Computed values

With RPA+ on HSE06's orbitals, we obtain for Ti migration by the interstitial mechanism in GaAs (zinc-blende, charge +2, unpaired electrons: 2) a migration barrier in all three dimensions of 1.36 eV.

With r2SCAN, we obtain for Ca2BiSbO6 in R3 (at 300 K) a lattice contribution to the thermal conductivity parallel to a of 3.7 W/(m K), a lattice thermal conductivity κ<sub>l</sub> in the b direction of 3.7 W/(m K) and a lattice thermal conductivity κ<sub>l</sub> in the c direction of 3.1 W/(m K).

Calculations on Ag2HgGeS4 in I-42m with r2SCAN yield a maximum e<sub>33</sub> over all directions of 0.37 C/m², a highest longitudinal piezoelectric charge constant d of 9.0 pC/N, a maximum shear piezoelectric charge constant of 20.2 pC/N, an absolute value of the hydrostatic piezoelectric modulus d<sub>h</sub> of 0.0 pC/N, a maximum longitudinal piezoelectric voltage coefficient of 70.2 mV m/N and a highest electromechanical coupling constant K² (thickness mode) of 1.2 %.

Calculations on Y3Ag4Al2 in C2/m with r2SCAN yield a V/N of 21.8 A^3/atom.

Calculations on orthorhombic K<sub>4</sub>BaSi<sub>3</sub>O<sub>9</sub> in Ama2, No. 40 with r2SCAN yield a Fröhlich coupling constant α for electrons of 3.44, an electron polaron binding energy of 163 meV, an electron polaron effective mass of 1.0 m_0, a hole Fröhlich coupling constant of 21.2 and an effective longitudinal optical phonon frequency of 45 meV.

With r2SCAN+U, we obtain for Y<sub>3</sub>Fe<sub>2</sub>Ga<sub>3</sub>O<sub>12</sub> garnet an E<sub>hull</sub> of 0.0 meV atom⁻¹ and a crystal density of 5.51 g/cm³.

With r2SCAN+rVV10, we obtain for cubic BaPd<sub>4</sub>Bi<sub>12</sub> in Im-3, No. 204 a density of states at the Fermi level of 0.57 per eV per atom.

Calculations on the Ca–Ga complex (Ca<sub>Al</sub>–Ga<sub>Al</sub>) in AlN (aluminum nitride) with r2SCAN yield a complex binding energy (isolated defects minus complex) for Ca<sub>Al</sub><sup>+1</sup> + Ga<sub>Al</sub><sup>0</sup> -> (Ca<sub>Al</sub>-Ga<sub>Al</sub>)<sup>+1</sup> of 0.02 eV, a complex binding energy (isolated defects minus complex) for Ca<sub>Al</sub><sup>0</sup> + Ga<sub>Al</sub><sup>0</sup> -> (Ca<sub>Al</sub>-Ga<sub>Al</sub>)<sup>0</sup> of 0.02 eV and a complex binding energy (isolated defects minus complex) for Ca<sub>Al</sub><sup>-1</sup> + Ga<sub>Al</sub><sup>0</sup> -> (Ca<sub>Al</sub>-Ga<sub>Al</sub>)<sup>-1</sup> of -0.04 eV.

With r2SCAN+U and HSE06, we obtain for TaVO4 in P21/c a high-frequency relative permittivity of 5.10, an ionic dielectric constant of 56.7, an index of refraction (n) of 2.26, a birefringence Δn of 0.098, a sub-bandgap reflectance of 0.149 and an electronic polarizability α<sub>e</sub> of 9.21 Å³ per formula unit.

With r2SCAN+rVV10, we obtain for cubic ZnS(110) with a tetragonal CuGaSe<sub>2</sub>(110) overlayer an ideal work of separation of 1.17 J/m², a shortest cross-interface distance d<sub>min</sub> of 2.23 Å and a dipole-induced energy shift at the interface of 0.09 eV.

With r2SCAN, we obtain for cubic NbRhIrCu in F-43m, No. 216 a plasma energy of 2.81 eV, a r.m.s. Fermi speed of 4.98 ×10⁵ m/s and a ρ·λ of 34.2 ×10⁻¹⁶ Ω m².

With r2SCAN, we obtain for TiCo3 in R-3m a NN Co–Co separation of 2.44 Å and a Ti–Co nearest-neighbor distance of 2.53 Å.

Experiment gives Sc5Pb3 (P63/mcm) a formation enthalpy of -490 kJ/mol (by direct synthesis calorimetry). With PBEsol, we obtain for hexagonal Sc<sub>5</sub>Pb<sub>3</sub> in P6<sub>3</sub>/mcm, No. 193 an E<sub>form</sub> of -0.54 eV per atom.

Calculations on monoclinic Li<sub>2</sub>CaLuMgAlN<sub>4</sub> in Pc, No. 7 with r2SCAN yield a calculated energy band gap of 1.24 eV.

Calculations on monoclinic C<sub>10</sub>H<sub>10</sub>F<sub>2</sub>N<sub>2</sub>O<sub>4</sub> in P2<sub>1</sub>, No. 4 with r2SCAN+rVV10 yield an electron effective mass m* of 12.00 m_0.

Calculations on hexagonal LaNi<sub>3</sub>Sn<sub>2</sub> in P-62m, No. 189 with r2SCAN yield an average QTAIM atomic volume of La of 21.5 Å³, an average QTAIM atomic volume of Ni of 15.2 Å³ and an average QTAIM atomic volume of Sn of 21.5 Å³.

With r2SCAN, we obtain for monoclinic ZrF<sub>4</sub> (zirconium fluoride) in P2<sub>1</sub>/c, No. 14 (evaluated at temperature T = 300 K) a lattice contribution to the thermal conductivity parallel to a of 4.8 W/(m K), a lattice thermal conductivity κ<sub>l</sub> in the b direction of 4.5 W/(m K) and a lattice thermal conductivity κ<sub>l</sub> in the c direction of 3.6 W/(m K).

With LDA, we obtain for orthorhombic Ti<sub>2</sub>VSi<sub>3</sub> in Amm2, No. 38 (biaxially strained by -1.6% in the (100) plane) a mean density of states in a window of roughly ±0.2 eV centred on E<sub>F</sub> of 0.612 states/eV per atom.

With AM05, we obtain for Ag2Ga2STe3 in C2 (remark: doubtful: it includes the strain energy of another functional's geometry) an E<sub>form</sub> of -0.27 eV per atom.

With r2SCAN+U, we obtain for hexagonal NiB<sub>4</sub>O<sub>7</sub> in P6<sub>5</sub>22, No. 179 a splitting between the top valence band and the next same-spin band of 0.00 eV.

Calculations on orthorhombic Cs<sub>2</sub>Pd<sub>3</sub>Se<sub>4</sub> in Fmmm, No. 69 with r2SCAN+rVV10 yield a bulk elastic modulus of 26 GPa.

Calculations on LiBa3GaP2H2S in Pmm2 with r2SCAN yield a V/N of 22.0 A^3/atom.

With r2SCAN, we obtain for SrLaMgTaO6 in Pc (at 600 K) a 100 × F<sub>cubic</sub>/F<sub>harmonic</sub> at classical thermal displacements of 20, a four-phonon scattering as a percentage of all scattering of heat-carrying phonons of 11 and a percentage contribution of tunneling to thermal conductivity of 34.

Calculations on DyWB4 in Pbam with r2SCAN yield a V/N of 10.6 A^3/atom.

With r2SCAN, we obtain for tetragonal Sc<sub>2</sub>RuIn<sub>2</sub> in I4/mmm, No. 139 a ħω_p (intraband, unscreened) of 4.14 eV, a minimum unscreened plasma energy over polarizations of 3.96 eV, a lowest plasmon excitation energy of 12.17 eV, a localised surface plasmon Q factor (−ε<sub>1</sub>/ε<sub>2</sub>) for 633 nm light of 0.30, an absorptance averaged over the solar spectrum in the opaque limit of 36 % and a luminous transmittance of a 10 nm thick film of 15 %.

Calculations on rhombohedral Y<sub>3</sub>O<sub>3</sub>Se in R-3, No. 148 with r2SCAN yield a frequency ω of the strongest infrared-active mode of 369 cm⁻¹, a band strength A of the most intense IR absorption of 3214 km/mol, a summed IR intensity ΣI_IR of 6304 km/mol and a maximum polar-mode LO frequency ω<sub>LO</sub> of 554 cm⁻¹.

With PBEsol, we obtain for NiTaF6 in I4/mmm a mean density of states in a window of roughly ±0.4 eV centred on E<sub>F</sub> of 1.071 states/eV per atom, a spin polarisation of the electronic states near the Fermi level of -37.99 % and a largest local magnetic moment (spin contribution) of 1.070 Bohr magnetons.

Calculations on pyrite-type GeN<sub>2</sub> in Pa-3, No. 205 with PBEsol (remark: without LO-TO splitting) yield a maximum zone-center phonon frequency (no LO-TO splitting) of 993 cm⁻¹.

Calculations on monoclinic RbGdW<sub>2</sub>O<sub>8</sub> in C2/c, No. 15 with r2SCAN yield a Néel temperature T<sub>N</sub> of 0.46 K, a mean-field ordering temperature of 0.87 K, a paramagnetic Curie temperature θ<sub>p</sub> of -0.79 K, an energy span of the magnon dispersion of 0.071 meV, a maximum spin wave speed c<sub>max</sub> of 0.036 km/s and a magnon velocity (minimum) of 0.02 km/s.

Calculations on the (401) surface of Bi14Mo5O36 in C2 with r2SCAN yield a surface energy σ of 0.56 J/m².

With r2SCAN, we obtain for monoclinic SrPtAuSb<sub>2</sub> in P2<sub>1</sub>/m, No. 11 a principal component of the electric field gradient at the strontium site of 1.33 ×10²¹ V/m², an electric field gradient asymmetry η at the strontium nucleus of 0.53, a magnitude of the Sr quadrupole coupling constant of 9.80 MHz and a position of the highest-frequency peak in the strontium NQR spectrum of 1.60 MHz.

With r2SCAN+U, we obtain for trigonal DyFeTeO<sub>6</sub> in P-31c, No. 163 (remark: 4f levels left out) an E<sub>hull</sub> of 2 meV atom⁻¹, a crystal density of 6.56 g/cm³, a net magnetic moment excluding 4f moments of 0.00 μB per formula unit and a ΔE<sub>f</sub> with SOC of -2.198 eV per atom.